Simulation summary

When RbI (Fm-3m) is measured, the bulk modulus is 11.1 GPa (rock-salt).
Task: estimate the DFT (LDA) result for rock-salt rubidium iodide (Fm-3m, no. 225).
Answer: B0 15 GPa

Q: What does DFT-r2SCAN give for Mn2Fe2N (P4/mmm)?
A: The net magnetization is 2.47 Bohr magnetons per atom.

Q: What does DFT-HSE06 give for LiCuGa2Te4 (I-4, no. 82)?
A: The atomic volume is 28.6 Å³/atom.

Q: What does vdW-DF-cx give for ordered Ga0.5Al0.5Sb (I-42d, no. 122)?
A: The electron effective mass m* is 0.05 m₀.

Q: What does DFT-PBEsol give for SnW3O8 (Immm, no. 71)?
A: The W–neighbour distance averaged over the 6 closest atoms is 2.015 Å.

Q: What does r2SCAN+rVV10 give for LiSn (Pm-3m, no. 221)?
A: The calculated density is 5.28 g/cm³, the energy above the convex hull of competing phases is 24 meV per atom, the energy of cohesion is 2.87 eV/atom and the density of states at the Fermi level is 0.30 per eV per atom.

Task: estimate the DFT-r2SCAN result for AuZnGa (F-43m, no. 216).
Answer: minimum ħω_p over polarizations 8.74 eV, solar absorptance of a flat surface 19 %, LSPR quality factor −ε′/ε″ (λ = 633 nm) 2.32, optical reflectivity at a wavelength of 633 nm 84 % and luminous transmittance in daylight (10 nm film) 38 %

Q: What does DFT-r2SCAN give for Ti2Mn2SiC3 (P63/mmc)?
A: The theoretical VBM–CBM gap is 0.00 eV.

Q: What does SCAN give for HfGe2SiO8 (Pmmm, no. 47)?
A: The theoretical VBM–CBM gap is 1.96 eV.

Q: What does DFT-PBE give for Li7Ag5Sb4 (P-43m, no. 215)?
A: The calculated density is 5.96 g/cm³, the energy above the convex hull of competing phases is 11 meV per atom, the energy of cohesion is 2.56 eV/atom and the density of states at the Fermi level is 0.041 per eV per atom.

As measured, unstrained SrTe (Fm-3m) has a smallest direct gap of 3.6 eV (optical spectroscopy).
Task: estimate the WC result for rock-salt SrTe (Fm-3m) (+3.6% biaxial strain in the (111) plane, other dimensions held).
Answer: theoretical VBM–CBM gap 1.64 eV

Task: estimate the r2SCAN+rVV10 result for K3Sb2 (C2/m).
Answer: net magnetization 0.00 Bohr magnetons per atom

Q: What does DFT-r2SCAN give for Be2TcN3 (P6_3/mmc, no. 194)?
A: The calculated density is 5.36 g/cm³, the energy above the convex hull of competing phases is -99 meV per atom and the energy of cohesion is 5.54 eV/atom.

Task: estimate the r2SCAN+U result for CuNi(BO3)F (Pna2_1, no. 33).
Answer: formation energy from the elements -1.80 eV/atom

Task: estimate the RPBE result for LaZrGe(001) surface (I4/mmm, no. 139) (remark: on (001), nearest to Ge and La).
Answer: DFT-RPBE NH3 dissociation barrier starting from the gas-phase molecule 0.44 eV, ΔE‡(NH3* dissociation, RPBE) 0.92 eV and NH3 dissociation TS energy (RPBE) 0.44 eV

Q: What does isotropic Eliashberg theory in PBEsol give for CaPtH2 (P4/mmm, no. 123)?
A: The superconducting critical temperature Tc from the isotropic Eliashberg equations is 0.5 K.

Q: What does DFT-PBE give for sodium dithionate (Na2S2O6) (P2_1/c, no. 14)?
A: The atomic volume is 13.8 Å³/atom.

Experiment gives PdCdF6 (R-3) a volume of 13.40 Å³/atom (diffraction).
Q: What does DFT-PBEsol give for PdCdF6 (R-3, no. 148)?
A: The atomic volume is 13.6 Å³/atom.

Q: What does DFT-PBE give for Ru3Al (Fm-3m) (on the lattice of Cu3Al)?
A: The theoretical VBM–CBM gap is 0.00 eV.

Task: estimate the DFT-HSE06 result for Rb2W4O13 (P6, no. 168).
Answer: theoretical Eg (direct) 4.05 eV and theoretical SOC-corrected band gap 3.50 eV

Experimentally, KI (rock salt, Fm-3m) has an electron mass of 0.54 m_e (polaron mass).
Task: estimate the SCAN result for KI (Pm-3m).
Answer: electron effective mass m* 0.30 m₀

Task: estimate the DFT-r2SCAN result for Lu2IrGe2 (C2/m, no. 12).
Answer: calculated density 11.69 g/cm³, energy above the convex hull of competing phases -6 meV per atom, energy of cohesion 5.68 eV/atom and density of states at the Fermi level 0.36 per eV per atom

Q: What does DFT-r2SCAN give for Sc4Rh7Si6 (I4/mmm, no. 139)?
A: The calculated density is 6.58 g/cm³, the energy above the convex hull of competing phases is 112 meV per atom, the energy of cohesion is 5.84 eV/atom and the density of states at the Fermi level is 0.45 per eV per atom.

Task: estimate the DFT-PBEsol result for sodium azide (NaN3) (R-3m, no. 166) (under an applied pressure of 6 GPa).
Answer: atomic volume 12.3 Å³/atom